Simulation summary

* C4GeSi4Sn (P3m1): HSE06 formation energy 0.3 eV/atom
* InPSr3 (C2/m): r2SCAN+rVV10 real dielectric function ε1(633 nm) 4.9, dielectric loss factor ε″ at 633 nm wavelength 13
* MoNbW4 (C2/m): PET-OMAD-S (machine-learned potential) frequency of the lowest Γ-point optical mode (negative values denote imaginary frequencies) 145.0 cm-1
* B11Ba4FO20 (Cmc21): r2SCAN conduction-band effective mass 0.71 m₀
* Ca2LaHfAs4 (P2/m): r2SCAN+rVV10 elastic modulus c46 18.3 GPa
* β-GaS: r2SCAN+rVV10 averaged Ga self-IFC 172 N/m, averaged S self-IFC 152 N/m
* CuF6MgNa2 (P21/c): r2SCAN nearest-neighbour bond length d(Cu–F) 1.89 Å, nearest-neighbour bond length d(Mg–F) 1.96 Å, nearest-neighbour bond length d(Na–F) 2.27 Å
* ZnRuTeO6 (P42nm): r2SCAN electron effective mass in the ab plane 2.7 m₀, electron effective mass along c 23 m₀
* TiSi2(001) [Fddd] covered by Mo(110) [Im-3m]: r2SCAN+rVV10 interface separation energy 4.67 J m-2, closest atomic contact across the interface 2.43 Å, ΔΦ (Mo relative to TiSi2) 0.98 eV
* Fe3Sn on AlN(0001): r2SCAN with HSE06 band edges (remark: this method failed its lab check) electron injection barrier 2.64 eV, hole injection barrier 2.97 eV
* calcite CCaO3 (R-3c), at 8 GPa: HSE06 cell volume per atom 11 Å3/atom [measured: CCaO3 (R-3c) at ambient pressure: volume = 12.27 Å³/atom (diffraction)]
* Cs2HfBr5I (I4mm), -2% biaxial strain in the (110) plane: PBEsol calculated lowest direct bandgap 2.500 eV